Calculated properties

According to r2SCAN+rVV10, KAsSe2 (space group Cc) has an atomic volume of 30.3 Å³ per atom. Measurements on KAsSe2 (P1) find a volume of 30.79 Å³/atom (diffraction).
According to r2SCAN, Ba2Pt4SnGe3 (space group No. 115) has an atomic volume of 21.7 Å³ per atom.
At the mBEEF level, monoclinic InTaO4 shows an atomic volume of 12.2 Å³ per atom. Experiment gives InTaO4 (P2/c) a volume of 11.98 Å³/atom (diffraction).
According to r2SCAN+D3(BJ), CB4Cl6O (space group No. 160) has an atomic volume of 21.3 Å³ per atom. Measurements on it find a volume of 22.69 Å³/atom (292 K, diffraction).
At the OFR2 level, In4Bi (space group No. 164) (+1.6% uniaxial strain parallel to [1-100]) shows an atomic volume of 27.0 Å³ per atom.
According to PBEsol, InS (space group No. 58) ((100) plane strained biaxially by +1%) has an atomic volume of 23.1 Å³ per atom. In the lab, unstrained InS (Pnnm) shows a volume of 23.29 Å³/atom (diffraction).
According to PBEsol, U2TlSe6 (space group No. 71) ((001) plane strained biaxially by +2.4%) has an atomic volume of 26.1 Å³ per atom. Measurements on unstrained U2TlSe6 (Immm) find a volume of 26.97 Å³/atom (100 K, diffraction).
According to r2SCAN+rVV10, AuSbO4 (space group No. 65) has an atomic volume of 13.8 Å³ per atom.
At the MACE-MPA-0 (machine-learned potential) level, KAsS3 (space group No. 71) shows an atomic volume of 29.3 Å³ per atom.
According to r2SCAN+rVV10, Ba2AsF7 (space group No. 14) has an atomic volume of 16.5 Å³ per atom.
According to r2SCAN+U, Ti3SiO8 (space group No. 11) has an atomic volume of 10.5 Å³ per atom.
According to PET-MAD-S 1.6 (machine-learned potential), Ca4Cd2SbAsBi2 (space group No. 8) has an atomic volume of 29.2 Å³ per atom.
At the r2SCAN+rVV10 level, HgCdBr2 (space group R-3m) shows an atomic volume of 30.8 Å³ per atom.
At the r2SCANh level, HgZn5Si6As12 (space group No. 82) shows an atomic volume of 21.8 Å³ per atom.
At the r2SCAN+rVV10 level, zinc-blende CdS (space group No. 216) shows an atomic volume of 25.0 Å³ per atom. In the lab, it shows a volume of 24.81 Å³/atom (diffraction).
At the PET-OMat-S (machine-learned potential) level, InAl3N2P2 (space group No. 156) shows an atomic volume of 16.3 Å³ per atom.
According to PET-OMat-S (machine-learned potential), WTi2IrO8 (space group Cmm2) (at 10 GPa) has an atomic volume of 10.7 Å³ per atom.
At the r2SCAN level, MgIrCu (space group No. 74) shows an atomic volume of 15.0 Å³ per atom.
According to MACE-MPA-0 (machine-learned potential), CuScSeTe (space group No. 160) (-4.5% uniaxial strain parallel to [11-20]) has an atomic volume of 27.1 Å³ per atom.
At the r2SCAN level, V6CrSi (space group No. 200) shows an atomic volume of 12.9 Å³ per atom.
According to PBEsol, SrCa3Co2Ag2N2 (space group No. 69) has an atomic volume of 18.2 Å³ per atom.
At the r2SCAN+U level, RbPb2CeBr8 (space group No. 10) shows an atomic volume of 39.2 Å³ per atom.
According to r2SCAN, SrCa12Ag6 (space group No. 204) has an atomic volume of 34.1 Å³ per atom.
At the rVV10 level, Sb6Se2Te7 (space group No. 8) shows an atomic volume of 32.8 Å³ per atom.
At the r2SCAN+U level, Li2MnSiO4(CO3) (space group No. 11) shows an atomic volume of 10.6 Å³ per atom.
According to r2SCAN+rVV10, C13H14N2O2 (space group No. 2) has an atomic volume of 9.2 Å³ per atom.
At the r2SCAN level, AlRu2O6 (space group P42/mnm) shows an atomic volume of 10.0 Å³ per atom.
At the r2SCAN level, GaAl3N4 (space group R-3m) (-2% biaxial strain in the (0001) plane) shows an atomic volume of 8.2 Å³ per atom.
At the r2SCAN+rVV10 level, Sb2SeS2 (space group No. 62) shows an atomic volume of 26.3 Å³ per atom.
According to r2SCAN, Sc8CoCu2 (space group No. 2) has an atomic volume of 20.5 Å³ per atom.
At the HISS level, Hf2InC MAX phase (at 16 gigapascals) shows an atomic volume of 16.0 Å³ per atom.
At the r2SCAN+D3(BJ) level, K2ThBr6 (space group No. 162) shows an atomic volume of 39.8 Å³ per atom.